DFT results

Ca2AuSn2 (space group C2/m) by r²SCAN -> L* 76, a* value 2, color parameter b* -3, chroma C* 3
Rb2CuTaS4 (space group Fddd, no. 70) by r²SCAN+rVV10 and r²SCAN -> position of the strongest infrared absorption band 409 cm^-1, maximum IR mode intensity 464 km/mol, combined IR intensity of all vibrational modes 1100 km/mol, ωLO,max 435 cm^-1
RbMnOsO6 (space group P312, no. 149) by r²SCAN -> energy above the convex hull 64 meV atom⁻¹, atomisation energy per atom 4.78 eV atom⁻¹, ρ 5.09 g/cm3, formation energy with SOC -1.541 eV atom⁻¹
CuMnCl3 (space group C2/m), (001) surface by r²SCAN+U+rVV10 -> surface energy per unit area 0.14 J/m^2
4Hc-tantalum diselenide (space group P6_3mc, no. 186) by r²SCAN+rVV10 -> DOS-weighted average phonon frequency ωav 163 cm^-1, Debye temperature from the first moment of the phonon density of states 313 K, largest gap in the phonon spectrum 10 cm^-1, zero-point energy correction 30.3 meV atom⁻¹, cv at 298 K 0.208 J g⁻¹ K⁻¹ [measured: TaSe2 (1T, commensurate CDW (star-of-David), triclinic AC stacking, P-1): Debye temperature = 206 K (single crystal, calorimetric, specific heat)]
ZnSiF6 (space group P-31c) by HSE -> calculated Eg (direct) 8.71 eV, calculated fundamental gap including spin–orbit effects 8.44 eV
YGeO3 (space group P2_1/c, no. 14) by r²SCAN -> average volume per atom 14.4 Å^3/atom
Sr2CuP2 (space group C2/m, no. 12) by r²SCAN -> average volume per atom 23.0 Å^3/atom
In2Ga2PAs3 (space group P3m1, no. 156), under 4 GPa by r²SCAN -> wavenumber of the lowest-lying optical phonon at the Brillouin zone centre (negative if imaginary) 37.78 cm^-1
AgScSe2 (space group R-3m, no. 166), temperature: 600, bands: hse06, doping: 21 by Boltzmann transport at a constant relaxation time (r²SCAN's bands fitted to HSE06's, with spin-orbit coupling) -> p-type Seebeck coefficient S (CRTA, p = 10²¹ cm⁻³, T = 600 K) 96 μV/K, hole conductivity effective mass at p = 10²¹ cm⁻³ and 600 K 0.55 mₑ, Fermi surface complexity factor at a hole concentration of 10²¹ cm⁻³ and 600 K 5.4, p-type power factor maximised over carrier concentration at 600 K for a 10 fs scattering time 48.8 μW/(cm K²), (S²σ)_max for hole doping along the highest-PF axis (CRTA, τ = 10 fs, T = 600 K) 62.3 μW/(cm K²), peak σS² along the most favourable axis relative to σS² along the least favourable axis at equal p-type doping (600 K) 1.5
AgHgSeCl (space group Pbam) by r²SCAN+rVV10 -> energy above the convex hull 14 meV atom⁻¹, atomisation energy per atom 2.45 eV atom⁻¹, ρ 6.81 g/cm3, formation energy with SOC -0.471 eV atom⁻¹
GaPbIO6 (space group P312, no. 149) by TASK -> electron effective mass 0.62 mₑ